Computed values

formula, symmetry, system, lab value, theory, remark, result
orthorhombic Mn5Co intermetallic, "Cmmm, no. 65", "(001)-oriented surface, top layer 3 Mn, then Mn2Co and, on the other side, top layer Mn2Co, then 3 Mn", -, r2SCAN, -, average surface energy 1.80 J/m2; average tensile surface stress (τ11 + τ22)/2 0.8 N/m
monoclinic C9H8MnO6, "P2_1, no. 4", -, -, r2SCAN+rVV10, -, splitting between the top valence band and the next same-spin band 0.00 eV
SnAs2, Pbam, "temperature: 900, bands: hse06, carriers: holes, doping: 19", -, strained cells' stresses (r2SCAN+rVV10), -, longitudinal elastic constant cl (input to AMSET) 43 GPa
CaSn2S4, Ama2, -, -, r2SCAN+rVV10 shifted to the HSE06 gap, -, static refractive index n(0) 2.80; clamped-ion dielectric permittivity ε(∞) 7.86; index of refraction at 589 nm 3.27; long-wavelength Δn 0.209; Δn at 589 nm 0.370; direct optical absorption onset E_onset at 1 μm⁻¹ 2.36 eV
orthorhombic Pd3Pt2Cu3 intermetallic, "Immm, no. 71", -, -, r2SCAN, -, interband imaginary permittivity ε″ at 3 eV 11; interband imaginary permittivity ε″ at 5 eV 5.0
TaFe4Cu, F-43m, -, -, r2SCAN, -, Fermi-level DOS including spin-orbit effects 1.12 per eV per atom; E_coh (SOC) 4.89 eV atom⁻¹
cubic Sr3B2N4, "Pm-3m, no. 221", -, -, r2SCAN+rVV10, -, K0 80 GPa
ZrMn4B2, Cmmm, -, -, r2SCAN, -, shortest B–B distance 1.79 angstrom; nearest-neighbour Mn–B distance 2.23 angstrom; nearest-neighbour Zr–B distance 2.64 angstrom
cubic indium phosphide (100)/tetragonal tin monoxide (001) heterointerface, -, -, -, r2SCAN+rVV10 with HSE06 band edges, -, valence-band edge of InP above that of SnO -0.767 eV; conduction-band edge of InP above that of SnO 0.373 eV
tetragonal ScAl4As5 (scandium aluminum arsenide), "I-4, no. 82", in the GaAl4As5 lattice, -, HSE06, -, theoretical energy gap 2.3 eV
rhombohedral Mg2CoF6 (magnesium cobalt fluoride), "R3, no. 146", 300 K, -, r2SCAN+U, -, median mean free path of heat carriers 32 nm; median phonon group velocity (heat-carrying modes) 3.0 km/s; κ-weighted median phonon relaxation time 9.1 ps
tetragonal Cs2AsCl5 (112) surface, "I4mm, no. 107", -, -, r2SCAN+rVV10, -, surface formation energy 0.2 J/m2
rhombohedral Sr2RhPdAl6 intermetallic, "R-3m, no. 166", -, -, r2SCAN, "metallic, and in good metals electrons carry most of the heat", "Pugh's ductility index (B/G) 1.70; longitudinal sound velocity 5.77 km/s; vt 3.31 km/s; mean sound velocity vm 3.68 km/s; Debye temperature 394 K; κL,min 0.89 W/mK"
LaRh2GaGe, I4mm, -, -, r2SCAN, -, mean imaginary dielectric constant ε₂ due to interband transitions at wavelengths of 800 to 2500 nm 27
hexagonal Bi2Ge2Te5, -, -, -, r2SCAN+rVV10, -, nearest-neighbour Ge–Te distance 2.98 angstrom; nearest-neighbour Bi–Te distance 3.04 angstrom
orthorhombic Ca2SnO4 (calcium tin oxide), "Pbam, no. 55", -, -, "r2SCAN+U, scaled to measurement", -, Eem(Mn²⁺) from r²SCAN+U 1.75 eV
enargite Cu3AsS4(010)/hexagonal molybdenum ditelluride (0001) heterointerface, -, -, -, r2SCAN+rVV10 with HSE06 band edges, -, valence-band edge of Cu3AsS4 above that of MoTe2 0.0658 eV; conduction-band edge of Cu3AsS4 above that of MoTe2 -0.173 eV
Hf3Cu4Si2, P-62m, interstitial P, -, r2SCAN, -, binding energy (BE) of one additional P atom -1.17 eV; partial atomic volume of a single added P atom 20.3 Å3; change in total magnetic moment of the cell on adding one P atom 0.00 Bohr magnetons
orthorhombic WRu intermetallic, "Pmma, no. 51", -, "WRu (phase not stated): band gap = 0 eV (a metal, no gap)", PBEsol, -, theoretical energy gap 0.0 eV
face-centered cubic Pb, -, -, volume = 30.32 Å³/atom (diffraction), LDA, -, atomic volume 29 A^3/atom
Fm-3m RbCl(100) on Fm-3m KCl(100), -, -, -, r2SCAN+rVV10 with HSE06 band edges, -, valence-band edge of RbCl above that of KCl 0.0813 eV; conduction-band edge of RbCl above that of KCl -0.221 eV
"hexagonal carbon(0001) grown on tetragonal germanium dioxide (110), coincidence cell 3", -, -, -, r2SCAN+rVV10, this method failed a lab check: work of separation, W_sep 0.374 J/m2
tetragonal Ti4ZnAl11 intermetallic, "P4mm, no. 99", -, -, r2SCAN, -, C11 224 GPa; C12 72.4 GPa; C13 54.1 GPa; C33 227 GPa; C44 90.0 GPa; C66 117 GPa
rhombohedral La2Th5O13 (lanthanum thorium oxide), "R3m, no. 160", -, -, r2SCAN shifted to the HSE06 gap, -, static refractive index n(0) 2.03; clamped-ion dielectric permittivity ε(∞) 4.12; index of refraction at 589 nm 2.07; long-wavelength Δn 0.007; Δn at 589 nm 0.007; V-number 42
La5Mg4Al, P4/mmm, -, -, r2SCAN, -, worst-axis resistivity scaling figure of merit ρ0 × λ 71.7 ×10⁻¹⁶ Ω m²; spin polarization P of the electric current -13 %
YSc2AlN4, Pmmm, -, -, TASK, -, reciprocal of the direction-averaged inverse hole effective mass 0.415 m₀
tetragonal SrO2 (strontium oxide), "I4/mmm, no. 139", "(001)-oriented surface, top layer O, then Sr", -, r2SCAN, -, outward relaxation of surface O atoms relative to the slab center 0.02 angstrom
LiBaAlF6, P21/c, -, -, r2SCAN, -, energy above the convex hull 0.0 meV/atom; crystal binding energy relative to isolated atoms 5.26 eV atom⁻¹; density 4.12 g/cc
monoclinic RbTa(PO4)2, "C2/m, no. 12", -, -, r2SCAN, -, energy separation ΔE to the next valence band 0.08 eV
G-phase Nb6Fe16Si7, Fm-3m, -, -, r2SCAN, -, Nb 4d PDOS per atom integrated over occupied states 4.3; Nb 4d-band center vs. EF (occupied states) -2.29 eV; Fe 3d PDOS per atom integrated over occupied states 6.8; Fe 3d-band center vs. EF (occupied states) -2.72 eV; Si 3p PDOS per atom integrated over occupied states 3.2; Si 3p-band center vs. EF (occupied states) -4.37 eV
monoclinic Ag2Cr2SnS6 (silver chromium tin sulfide), "C2/m, no. 12", 300 K, -, r2SCAN, -, cubic-to-harmonic force ratio in percent at classical thermal displacements 17; percentage contribution of four-phonon processes to the scattering of heat-carrying phonons 18; 100 × κC/(κP + κC) 2
triclinic Li3B7O12, "P-1, no. 2", p-type carriers, -, HSE06+SOC, "The holes are so heavy that they may hop rather than move in bands, which the calculation assumes", Seebeck coefficient α for a doping density of 1e+18/cm³ at 300 K 713 μV K⁻¹; Seebeck coefficient α for a doping density of 1e+19/cm³ at 300 K 514 μV K⁻¹; Seebeck coefficient α for a doping density of 1e+20/cm³ at 300 K 316 μV K⁻¹; Seebeck coefficient α for a doping density of 1e+21/cm³ at 300 K 112 μV K⁻¹